Calculated properties

[r2SCAN] RbBrF2 (R-3m, #166): hole mass (harmonic mean over directions) = 2.845 m_e, elastic constant C11 = 23.83 GPa, elastic constant C12 = 13.84 GPa, elastic constant C13 = 14.30 GPa, elastic constant C33 = 20.14 GPa
[r²SCAN+D3(BJ)-ATM] Ac4N2O2BrCl (C222, #21) (remark: doubtful): hole mass (harmonic mean over directions) = 1.427 m_e
[BEEF-vdW] Cs2TiCl4IBr (I4mm, #107): hole mass (harmonic mean over directions) = 1.092 m_e
[r²SCAN+D3(BJ)] C3H20N4S10 (Fmm2) (remark: doubtful): hole mass (harmonic mean over directions) = 4.371 m_e
[SCAN+rVV10] ZnSnTeO6 (P312, #149) (remark: doubtful): hole mass (harmonic mean over directions) = 3.753 m_e
[r²SCAN+D3(BJ)-ATM] In3AlGaSb5 (Cm, #8): hole mass (harmonic mean over directions) = 0.068 m_e
[PBEsol] SrSnTe2 (Cm): hole mass (harmonic mean over directions) = 0.115 m_e
[r2SCAN] Be2Zn4S2Te3Se (C2, #5): hole mass (harmonic mean over directions) = 0.322 m_e, highest zone-centre vibration of the computed cell = 492.2 cm⁻¹, energy of mixing from BeZn2SSe2 and BeZn2STe2 in the Imm2 structure = 8.261 meV/atom
[optB88-vdW] CsLiGeF6 (P312, #149) (remark: doubtful): hole mass (harmonic mean over directions) = 3.294 m_e
[r²SCAN+D3(BJ)-ATM] Fr2Li3Br5 (C2/m): hole mass (harmonic mean over directions) = 1.248 m_e
[r2SCAN] wurtzite ZnS (P63mc), +2.4% shear strain between [1-100] and [11-20]: hole mass (harmonic mean over directions) = 0.509 m_e, energy relative to the unstrained cell = 1.149 meV/atom, shear stress = 0.812 GPa [observed: unstrained ZnS (P63mc): hole mass 0.49 m_e (in the basal plane, top)]
[LDA] AuBiW2O8 (I-4) (remark: doubtful): hole mass (harmonic mean over directions) = 4.465 m_e
[TASK] Ga2Al4P3Sb3 (P-4m2, #115), (001) biaxial strain, ε = -2.4%: hole mass (harmonic mean over directions) = 0.244 m_e
[PBEsol] AuS2Cl (C2221, #20): hole mass (harmonic mean over directions) = 1.513 m_e
[PBEsol] Sn2TiO4 (P42/mbc, #135), (001) biaxial strain, ε = +1.5%: hole mass (harmonic mean over directions) = 0.803 m_e, energy relative to the unstrained cell = 2.608 meV/atom, mean in-plane stress, positive in tension = 2.071 GPa
[r2SCAN] CdSnCl6 (R-3, #148) (remark: doubtful): hole mass (harmonic mean over directions) = 2.107 m_e
[r2SCAN] MgHg2S3 (Imm2, #44): hole mass (harmonic mean over directions) = 0.305 m_e
[WC] CsSnFBr2 (P21/m, #11) (remark: doubtful): hole mass (harmonic mean over directions) = 0.976 m_e
[r2SCAN] HgZn3S2Se2 (Pm, #6): hole mass (harmonic mean over directions) = 0.330 m_e
[BEEF-vdW] LiNbRuPb (F-43m, #216): hole mass (harmonic mean over directions) = 0.629 m_e
[rVV10] K2PtF4 (P4/mmm, #123) (remark: doubtful): hole mass (harmonic mean over directions) = 0.877 m_e
[r2SCAN] ZrMnO4 (P21/c, #14), constrained to the TiMnO4 lattice: hole mass (harmonic mean over directions) = 2.305 m_e, largest spin moment on one atom = 2.666 μB
[PBEsol] YLuGe2O7 (C2, #5): hole mass (harmonic mean over directions) = 2.086 m_e
[r2SCAN] Sr2TeSeV4O16 (C2/m), at 1.5 GPa (remark: doubtful): hole mass (harmonic mean over directions) = 2.208 m_e
[MGGAC] LiThNSe (R-3m, #166): hole mass (harmonic mean over directions) = 1.058 m_e
[LDA] ordered AlAs0.5Sb0.5 (P3m1, #156) (remark: doubtful: the gap is so narrow that the bands may be inverted): hole mass (harmonic mean over directions) = 0.211 m_e